According to DFT (r2SCAN), Ir5Rh2Mn (space group I4/mmm) has a plasma frequency of 5.84 eV, a vF,rms of 4.30 ×10⁵ m/s, a bulk resistivity × electron mean free path of 6.93 ×10⁻¹⁶ Ω m², a lowest Drude plasma frequency of 4.38 eV, a ħω_p (max) of 6.44 eV and a ρλ along the most favorable axis of 5.90 ×10⁻¹⁶ Ω m². According to DFT (PBEsol), Ag2Au2Ca (space group I4/mmm) has a lowest zone-center optical phonon frequency (negative if imaginary) of 66.46 cm-1. According to r2SCAN+rVV10, SnCuYTeSe2 (space group Cmcm) has a calculated smallest same-k valence-to-conduction gap with SOC of 1.08 eV. At the DFT (PBEsol) level, PtK2S2 (space group Cmc2_1) (P = 4 GPa) shows a lowest zone-center optical phonon frequency (negative if imaginary) of 24.90 cm-1, a mean high-frequency relative permittivity of 5.613 and a n∞ (orientational average) of 2.369. At the r2SCAN+U+rVV10 level, CoLaCsCl6 (space group C2) shows a dNN(Co–Cl) of 2.47 angstrom, a dNN(La–Cl) of 2.78 angstrom and a dNN(Cs–Cl) of 3.42 angstrom. According to hybrid DFT (HSE06), selenium replacing iodine (Se_I) (site 1 of 2) in GaNa2I3 (space group C2/m) (1/15 substitution) has a length of lattice vector a of 7.905 angstrom, a lattice constant b of 13.79 angstrom, a unit-cell edge length c of 4.596 angstrom, a doped-site bond distance d_avg, averaged over the 6 nearest neighbours of 2.931 angstrom and a volumetric strain based on volume per atom of -3.359 %. At the r2SCAN+U level, Sc3FeO6 (space group P1) shows a maximum magnetic moment on an individual atom of 4.00 Bohr magnetons, a magnetisation μ0M of 0.00 T and an energy gain of the FM state over the most stable alternative spin configuration of -63 meV per magnetic atom. At the hybrid DFT (HSE06) level, WTaCN (space group P-6m2) shows a DOS near EF (about ±0.2 eV) of 0.111 states/eV per atom. According to DFT (r2SCAN), a dilute B solute in zeta-Mn2N (space group Pbcn) has a heat of solution of boron on the nitrogen sublattice of 0.23 eV, a ΔH_sol(B on N site) at saturation of 1.58 eV and a B_N defect relaxation volume ΔV_rel of 0.4 Å³. According to optB86b-vdW, Al15GaSb16O48 (space group R3) has a formation energy of -2.3 eV atom⁻¹. At the DFT (r2SCAN) level, MnHoGe (space group Pnma) shows a cell volume per atom of 20 Å^3/atom. As measured, it has a volume of 19.36 Å³/atom (diffraction). At the DFT (r2SCAN) level, InBa5Ge2 (space group I4/mcm) shows a modulus of the germanium nuclear quadrupole coupling e²Qq/h of 47.6 MHz and a Ge NQR frequency ν_NQR (highest line) of 7.93 MHz. According to OFR2, CuCo2 (space group I4/mmm) has a calculated VBM–CBM gap of 0.0 eV. According to DFT (r2SCAN), SrPd (space group Cmcm) has a real relative permittivity (n² − k²) at 633 nm of -1.0 and an absorptive part ε2 of the complex permittivity for 633 nm light of 11. At the DFT (r2SCAN) level, Sn4Au3AgBa2 (space group P-4m2) shows a mass density of 9.12 g/cm³. At the r2SCAN+rVV10 level, I41md TaAs(001) on Pnma GeS(100) shows a shortest nearest-neighbour distance across the interface of 2.47 angstrom. At the r2SCAN+D3(BJ)-ATM+SOC level, Bi2SSe2 (space group C2/m) shows a cell volume per atom of 28 Å^3/atom. According to r2SCAN+rVV10, Ac2IrTe (space group R-3m) has an average Bader volume of Ac of 26.5 Å³, an average Bader volume of Ir of 35.2 Å³ and an average Bader volume of Te of 44.0 Å³. At the DFT (r2SCAN) level, Sn2Rh3Ca (space group P6/mmm) shows a cell volume per atom of 20 Å^3/atom. At the r2SCAN+U level, SnMnAc2O6 (space group C2/m) shows an average Bader volume of Mn of 9.3 Å³, an average Bader volume of Ac of 21.1 Å³, an average Bader volume of Sn of 9.6 Å³ and an average Bader volume of O of 13.3 Å³. According to DFT (r2SCAN), Cu2Pd2Mn4N (space group I4/mmm) has a bulk modulus B0 of 137 GPa. At the DFT (r2SCAN) level, loellingite FeAs2 shows an RMS atomic displacement (Fe, a axis, 298 K) of 0.054 angstrom, a square root of the b-axis mean-square displacement of Fe at 298 K of 0.053 angstrom, a square root of the c-axis mean-square displacement (MSD) of Fe at 298 K of 0.053 angstrom, an RMS atomic displacement (As, a axis, 298 K) of 0.056 angstrom, a square root of the b-axis mean-square displacement of As at 298 K of 0.058 angstrom and a square root of the c-axis mean-square displacement (MSD) of As at 298 K of 0.062 angstrom. At the DFT (r2SCAN) level, the (001) surface of MgTb2Ge2 (space group P4/mbm) (terminated by 2 Tb, with MgGe2 beneath) shows a work function of 3.5 eV. According to DFT (r2SCAN), InPt2U2 (space group P4/mbm) has a plasma frequency of 2.03 eV, a vF,rms of 1.88 ×10⁵ m/s, a bulk resistivity × electron mean free path of 25.2 ×10⁻¹⁶ Ω m², a lowest Drude plasma frequency of 1.96 eV, a ħω_p (max) of 2.16 eV and a ρλ along the most favorable axis of 21.4 ×10⁻¹⁶ Ω m².